Simulation summary

At the DFT-LDA level, ordered Mg$_{0.75}$Zn$_{0.25}$S$_{0.5}$Te$_{0.5}$ (Pmm2, #25) (remark: doubtful: it includes the strain energy of another functional's geometry) shows a ΔE$_f$ of -1.0 eV per atom.

At the r2SCAN+rVV10 level, Ga$_2$SbSe$_4$ (P4/nnc, #126) shows a bulk modulus B of 27 GPa.

At the DFT (r2SCAN) level, a (112)-oriented surface of scheelite-type calcium molybdate shows an E$_{surf}$ of 0.6 J m⁻².

According to DFT-LDA, Ga4AlP4Sb (Imm2) has a reciprocal of the direction-averaged inverse hole effective mass of 0.299 m_0.

According to DFT (r2SCAN), HfMnAs$_2$ (P$\bar{3}$m1, #164) has a Fermi-level density of states g(E$_F$) in the presence of SOC of 0.28 per eV per atom.

According to hybrid DFT (HSE06), Ca$_2$AgO$_3$ (C2/m, #12) has a calculated bandgap of 1.4 eV.

At the DFT (r2SCAN) level, Y3Sc4Pd4 (Immm) shows a σ$_{abs}$/V for a small spherical nanoparticle in water at λ = 400–700 nm of 23 μm²/μm³ and a σ$_{abs}$/V for a small spherical nanoparticle in water at λ = 700–1350 nm of 6.1 μm²/μm³.

At the DFT (r2SCAN) level, Mo$_5$Cr$_{11}$ (Pm, #6) shows a Drude plasma frequency of 2.81 eV, a r.m.s. Fermi speed of 4.27 ×10⁵ m/s, a ρ$_{0λ}$ product of 29.0 ×10⁻¹⁶ Ω m², a minimum plasma frequency of 2.77 eV, a maximum Drude plasma frequency of 2.86 eV and a product of bulk resistivity and mean free path (ρ$_{0λ}$) along the optimal axis of 28.2 ×10⁻¹⁶ Ω m².

At the DFT (r2SCAN) level, Y$_4$IrPd$_3$ (P4/mmm, #123) shows a mean Bader basin volume V$_{Bader}$ of Y of 15.0 Å³, a mean Bader basin volume V$_{Bader}$ of Ir of 27.8 Å³ and a mean Bader basin volume V$_{Bader}$ of Pd of 26.7 Å³.

At the DFT (r2SCAN) level, Ge$_3$WN$_6$ (Pm, #6) shows a calculated bandgap of 1.2 eV.

At the r2SCAN+rVV10 with HSE06 band edges level, H in an interstitial position (H$_\text{i}$) in SrLaAgSe$_2$S (Cmcm, #63) (growth conditions most conducive to defect formation) shows a defect formation energy at mid-gap of 1.82 eV.

According to PET-MAD-S 1.6 (machine-learned potential), InAl$_4$BAs$_6$ (Cm, #8) has a bulk modulus B of 70 GPa.

According to DFT (r2SCAN), NbMoCo$_6$ (P$\bar{6}$m2, #187) has a site-projected magnetic moment of Nb of -0.29 μ_B and a site-projected magnetic moment of Mo of -0.36 μ_B.

At the hybrid DFT (HSE06) level, yttrium orthoaluminate (YAlO$_3$) (R$\bar{3}$c, #167) shows a clamped-ion dielectric permittivity ε(∞) of 3.81, an optical index n of 1.95, an optical anisotropy Δn of 0.040, a sub-bandgap reflectance of 0.104 and a high-frequency polarizability α$_∞$ of 5.82 Å³ per formula unit. Measurements on YAlO3 (Pnma) find a refractive index of 1.95 (single crystal, at 370 nm, Ce-activated) and a size of the birefringence of 0.017 (single crystal, at 589 nm). Measurements on YAlO3 (orthorhombic distorted perovskite (Pbnm), Pnma) find an electronic permittivity of 3.625 (single crystal, along b, 300 K, spectroscopic ellipsometry).

According to DFT (r2SCAN), SrMgAu2Ge2 (P-3m1) has a Fermi-level density of states g(E$_F$) in the presence of SOC of 0.34 per eV per atom.

According to hybrid DFT (HSE06), Co hopping between interstitial positions in tungsten diselenide (WSe$_2$) (P6$_3$/mmc, #194) (bulk 2H, q=+1, unpaired electrons: 2) has an E$_m$ in the (0 0 1) plane of 0.60 eV.